Within r2SCAN+rVV10, C24H28Co2 (space group P-1) is found to have a bulk modulus of 11 GPa. C7H10O5 (space group P21) (at 1.5 GPa) was studied in r2SCAN+D3(BJ), where its lowest optical phonon at the zone centre (negative if imaginary) equals 57.60 cm⁻¹. Within r2SCAN+D3(BJ), CaMgPd2O6 (space group Amm2) is found to have a volume of 10.5 Å³ per atom. Within r2SCAN, ScPd2Cu3 (space group C2/c) is found to have a permittivity at 633 nm (ε1) of -0.11 and a permittivity at 633 nm (ε2) of 17. tetragonal Ba$_{2}$MnTaO$_{6}$ (barium manganese tantalum oxide) (space group I4/mmm) (temp. 300 K) was studied in r2SCAN+U, where its frequency below which heat is carried (50%) equals 73 cm-1 and its frequency below which heat is carried (90%) equals 276 cm-1. Within HSE06, orthorhombic Tl$_{2}$In$_{2}$TeSe$_{3}$ (space group Fmm2) is found to have a calculated least direct gap of 1.01 eV, a calculated band gap with spin-orbit coupling of 0.80 eV and a calculated least direct gap with spin-orbit coupling of 0.80 eV. Within r2SCAN + spin-orbit coupling, electrons in BaSrTa2O7 (space group Immm) is found to have a Seebeck coefficient at 300 K (doping 1e+18 per cm³) of -484 μV/K, a Seebeck coefficient at 300 K (doping 1e+19 per cm³) of -286 μV/K, a Seebeck coefficient at 300 K (doping 1e+20 per cm³) of -107 μV/K and a Seebeck coefficient at 300 K (doping 1e+21 per cm³) of -21 μV/K. Ir2AuZn3 (space group P2/m) was studied in PET-OMAD-S (machine-learned potential), where its volume equals 13.9 Å³ per atom. tetragonal ZnInGaSe$_{4}$ (zinc indium gallium selenide) (space group I-4) was studied in r2SCAN+rVV10 and r2SCAN, where its elastic constant (C16) equals 1.4 GPa. Within r2SCAN+rVV10, Y6Bi3Sb2Te (space group C2/m) (remark: metallic, and in good metals electrons carry most of the heat) is found to have a bulk over shear modulus of 1.60, a longitudinal sound speed of 4.08 km/s, a transverse sound speed of 2.39 km/s, a mean sound speed of 2.65 km/s, a Debye temperature of 253 K and a minimum lattice thermal conductivity of 0.51 W/(m K). monoclinic Li$_{2}$MgY$_{3}$S$_{6}$ (lithium magnesium yttrium sulfide) (space group C2/m) (applied [001]–[010] shear of +1.5%) was studied in HSEsol, where its calculated band gap equals 0.00 eV. A vacancy on the Zn sublattice (VZn) in tetragonal Zn$_{3}$BeS$_{4}$ (zinc beryllium sulfide) (space group I-42m) (2a site at x = 0, y = 0, z = 0, growth conditions giving the lowest defect formation energy) was studied in r2SCAN with HSE06 band edges, where its formation energy with Fermi level at valence band top (charge +4) equals 2.11 eV, its formation energy with Fermi level at valence band top (charge +2) equals 1.46 eV, its formation energy with Fermi level at valence band top (charge +1) equals 2.85 eV, its formation energy with Fermi level at valence band top (charge 0) equals 2.94 eV, its formation energy with Fermi level at valence band top (charge -1) equals 3.23 eV and its formation energy with Fermi level at valence band top (charge -2) equals 4.64 eV. Within r2SCAN+rVV10, Pr2BiN (space group P4/nmm) is found to have an absorption of a small sphere in water (400 to 700 nm) of 10 μm²/μm³ and an absorption of a small sphere in water (700 to 1350 nm) of 4.2 μm²/μm³. triclinic AuSbF$_{6}$ (space group P-1) was studied in r2SCAN, where its shear modulus equals 5.2 GPa, its Young's modulus equals 14.0 GPa, its Poisson ratio equals 0.35, its density equals 5.48 g/cm³, its hydrostatic bulk modulus equals 13.4 GPa and its universal anisotropy index equals 6.9. orthorhombic Mg-Ag-In compound Mg$_{5}$Ag$_{6}$In (space group Immm) was studied in r2SCAN, where its volume equals 18.2 Å³ per atom. Within r2SCAN, tetragonal La$_{2}$Rh$_{3}$IrGe$_{4}$ (lanthanum rhodium iridium germanide) (space group P-4m2) is found to have a wavelength (dip in reflectance) of 540 nm and a reflectance (dip in reflectance) of 42 %. tetragonal Mo-Pt compound MoPt$_{8}$ (space group I4/mmm) was studied in r2SCAN, where its shear modulus equals 85.4 GPa, its Young's modulus equals 232 GPa, its Poisson ratio equals 0.36, its density equals 20 g/cm³, its hydrostatic bulk modulus equals 276 GPa and its universal anisotropy index equals 0.27. Within r2SCAN, a neutral vacancy on the O sublattice (VO) in triclinic CuWO$_{4}$ (Wyckoff 2i, x = 0.28, y = 0.95, z = 0.91, oxygen-rich growth) is found to have a unrelaxed formation energy of 4.81 eV. Within r2SCAN, RbIO3 (space group Pmn21) is found to have a calculated smallest direct gap of 3.112 eV. Experimentally, RbIO3 (R3m) has a band gap of 4.0 eV (powder). Within PBEsol, a (001) slab of orthorhombic Zr$_{2}$TaGe$_{6}$ (zirconium tantalum germanide) (space group C222) (13.9 Å thick layer) is found to have a surface energy of 1.69 J/m². glassy B$_{30}$Co$_{38}$Ni$_{32}$ was studied in r2SCAN (remark: a learned potential made the glass), where its harmonic heat capacity (500 K) equals 0.521 J/(g K) and its harmonic heat capacity (600 K) equals 0.533 J/(g K). Within r2SCAN+U, monoclinic Na$_{3}$Sc$_{2}$MoO$_{6}$ (sodium scandium molybdenum oxide) (space group C2/m) is found to have a calculated least direct gap of 3.13 eV. Within r2SCAN, LiPaPd2As2 (space group P-3m1) is found to have a nearest neighbours (Pd–As) of 2.53 Å, a nearest neighbours (Li–Pd) of 2.67 Å and a nearest neighbours (Pa–As) of 2.93 Å. Within r2SCAN, zircon-type LaVO$_{4}$ (110) (outermost layer 2 O, subsurface LaV) is found to have an outer atoms move out from slab middle (O) of -0.01 Å. triclinic MoN$_{2}$F$_{4}$ (space group P-1) was studied in r2SCAN+U+rVV10, where its magnetic moment equals 0.00 μB per atom. Within r2SCAN, tetragonal Ca-Mg-Ir-Ga compound Ca$_{2}$MgIr$_{3}$Ga$_{4}$ (space group P-4m2) is found to have a states at the Fermi level per eV per atom of its element (Ca 3d) of 0.28, a states at the Fermi level per eV per atom of its element (Ir 5d) of 0.47, a states at the Fermi level per eV per atom of its element (Ga 4s) of 0.058 and a states at the Fermi level per eV per atom of its element (Ga 4p) of 0.42. Within PET-OMat-S (machine-learned potential), rhombohedral MgCd$_{4}$S$_{2}$Se$_{3}$ (space group R3m) (remark: without LO-TO splitting) is found to have a highest zone-center phonon of 304 cm⁻¹. Within PBEsol, MgScZnPt (space group P4mm) is found to have a volume of 17.1 Å³ per atom. hexagonal SrZnOS (space group P6$_{3}$mc) was studied in r2SCAN (remark: signs depend on the cell's orientation), where its electrons' part of the Pockels coefficient (r33) equals 1.07 pm/V, its electrons' part of the Pockels coefficient (r13) equals 0.03 pm/V and its electrons' part of the Pockels coefficient (r51) equals 0.03 pm/V. Within r2SCAN+rVV10, monoclinic Na$_{2}$PSe$_{2}$S (space group C2/m) is found to have a magnetic moment of 0.00 μB per atom. Valence-band holes in orthorhombic Mg$_{2}$(BO$_{3}$)F (space group Pnma) was studied in HSE06 + spin-orbit coupling (remark: The holes are so heavy that they may hop rather than move in bands, which the calculation assumes), where its Seebeck coefficient at 600 K (doping 1e+18 per cm³) equals 849 μV/K, its Seebeck coefficient at 600 K (doping 1e+19 per cm³) equals 650 μV/K, its Seebeck coefficient at 600 K (doping 1e+20 per cm³) equals 452 μV/K and its Seebeck coefficient at 600 K (doping 1e+21 per cm³) equals 250 μV/K. monoclinic CaSiP$_{2}$O$_{8}$ (space group C2/c) was studied in MACE-MPA-0+D3(BJ) (machine-learned potential), where its volume equals 11.1 Å³ per atom.